Computed values

AgZn₂GaSe₄ (space group I4̄2m) / DFT (r2SCAN) / lattice vibrational entropy at 50 K: 48.0 J/(mol K) / lattice vibrational entropy at 100 K: 120.8 J/(mol K) / lattice vibrational entropy at 200 K: 232.0 J/(mol K) / lattice vibrational entropy at 298 K: 306.4 J/(mol K) / lattice vibrational entropy at 600 K: 442.4 J/(mol K) / lattice vibrational entropy at 1000 K: 543.2 J/(mol K)
alpha-cesium bifluoride (CsHF2) (space group I4/mcm) / DFT (r2SCAN) / lattice vibrational entropy at 50 K: 26.4 J/(mol K) / lattice vibrational entropy at 100 K: 59.6 J/(mol K) / lattice vibrational entropy at 200 K: 102.4 J/(mol K) / lattice vibrational entropy at 298 K: 129.6 J/(mol K) / lattice vibrational entropy at 600 K: 184.0 J/(mol K) / lattice vibrational entropy at 1000 K: 229.6 J/(mol K); vs measured: standard entropy = 135 J/(mol K) (298.15 K, evaluated compilation)
CaMn₂Sb₂ (space group P3̄m1) / r2SCAN+rVV10 / lattice vibrational entropy at 50 K: 24.5 J/(mol K) / lattice vibrational entropy at 100 K: 71.5 J/(mol K) / lattice vibrational entropy at 200 K: 143.5 J/(mol K) / lattice vibrational entropy at 298 K: 190.0 J/(mol K) / lattice vibrational entropy at 600 K: 275.5 J/(mol K) / lattice vibrational entropy at 1000 K: 338.5 J/(mol K)
ScRuP (space group P6̄2m) / DFT (r2SCAN) / lattice vibrational entropy at 50 K: 5.4 J/(mol K) / lattice vibrational entropy at 100 K: 20.4 J/(mol K) / lattice vibrational entropy at 200 K: 52.8 J/(mol K) / lattice vibrational entropy at 298 K: 77.7 J/(mol K) / lattice vibrational entropy at 600 K: 126.9 J/(mol K) / lattice vibrational entropy at 1000 K: 164.1 J/(mol K)
C₈H₈K₂O₈Zn (space group C2/c) / r2SCAN+rVV10 / lattice vibrational entropy at 50 K: 49 J/(mol K) / lattice vibrational entropy at 100 K: 138 J/(mol K) / lattice vibrational entropy at 200 K: 284 J/(mol K) / lattice vibrational entropy at 298 K: 400 J/(mol K) / lattice vibrational entropy at 600 K: 672 J/(mol K) / lattice vibrational entropy at 1000 K: 934 J/(mol K)
BaLaGa₃O₇ (space group Cmm2) / DFT (r2SCAN) / lattice vibrational entropy at 50 K: 25 J/(mol K) / lattice vibrational entropy at 100 K: 83 J/(mol K) / lattice vibrational entropy at 200 K: 190 J/(mol K) / lattice vibrational entropy at 298 K: 275 J/(mol K) / lattice vibrational entropy at 600 K: 457 J/(mol K) / lattice vibrational entropy at 1000 K: 604 J/(mol K)
monazite-type calcium sulfate (CaSO4) (space group P2₁/c) / DFT (r2SCAN) / lattice vibrational entropy at 50 K: 6.6 J/(mol K) / lattice vibrational entropy at 100 K: 27.6 J/(mol K) / lattice vibrational entropy at 200 K: 71.4 J/(mol K) / lattice vibrational entropy at 298 K: 106.8 J/(mol K) / lattice vibrational entropy at 600 K: 186.6 J/(mol K) / lattice vibrational entropy at 1000 K: 255.6 J/(mol K); vs measured: CaSO4 (anhydrite (insoluble), Cmcm): standard entropy = 106.69 J/(mol K)
indium sulfide (In2S3) (space group Cmc2₁) / r2SCAN+rVV10 / lattice vibrational entropy at 50 K: 22.0 J/(mol K) / lattice vibrational entropy at 100 K: 58.0 J/(mol K) / lattice vibrational entropy at 200 K: 119.0 J/(mol K) / lattice vibrational entropy at 298 K: 162.5 J/(mol K) / lattice vibrational entropy at 600 K: 245.5 J/(mol K) / lattice vibrational entropy at 1000 K: 308.5 J/(mol K); vs measured: In2S3 (I41/amd): standard entropy = 163.6 J/(mol K) (298.15 K, evaluated compilation)
BeCdSi₂As₄ (space group I4̄) / DFT (r2SCAN) / lattice vibrational entropy at 50 K: 23.2 J/(mol K) / lattice vibrational entropy at 100 K: 70.4 J/(mol K) / lattice vibrational entropy at 200 K: 156.8 J/(mol K) / lattice vibrational entropy at 298 K: 221.6 J/(mol K) / lattice vibrational entropy at 600 K: 351.2 J/(mol K) / lattice vibrational entropy at 1000 K: 451.2 J/(mol K)
Na₂Mg₂RuH₈ (space group Pbam) / DFT (r2SCAN) / lattice vibrational entropy at 50 K: 12 J/(mol K) / lattice vibrational entropy at 100 K: 48 J/(mol K) / lattice vibrational entropy at 200 K: 121 J/(mol K) / lattice vibrational entropy at 298 K: 183 J/(mol K) / lattice vibrational entropy at 600 K: 332 J/(mol K) / lattice vibrational entropy at 1000 K: 469 J/(mol K)
Ba₃YInS₆ (space group R3̄c) / r2SCAN+rVV10 / lattice vibrational entropy at 50 K: 45 J/(mol K) / lattice vibrational entropy at 100 K: 136 J/(mol K) / lattice vibrational entropy at 200 K: 284 J/(mol K) / lattice vibrational entropy at 298 K: 384 J/(mol K) / lattice vibrational entropy at 600 K: 570 J/(mol K) / lattice vibrational entropy at 1000 K: 708 J/(mol K)
FeOsO4 (space group I41md) / r2SCAN+U / lattice vibrational entropy at 50 K: 4.8 J/(mol K) / lattice vibrational entropy at 100 K: 21.6 J/(mol K) / lattice vibrational entropy at 200 K: 64.2 J/(mol K) / lattice vibrational entropy at 298 K: 103.8 J/(mol K) / lattice vibrational entropy at 600 K: 192.0 J/(mol K) / lattice vibrational entropy at 1000 K: 264.6 J/(mol K)